Calculated properties

## CaV2O6 [C2/m], -0.5% uniaxial strain along [001]
r2SCAN meta-GGA results
lattice constant b: 3.640 Å
lattice constant c: 7.098 Å
density: 3.100 g/cm³
mean distance to the nearest neighbour: 1.774 Å
shortest distance from O to its first shell of neighbours: 1.621 Å
longest distance from O to its first shell of neighbours: 1.983 Å
lab value: CaV2O6 (C2/m): a = 10.063, b = 3.674, c = 7.04 Å (powder, synchrotron X-ray diffraction, on the paper's own axes)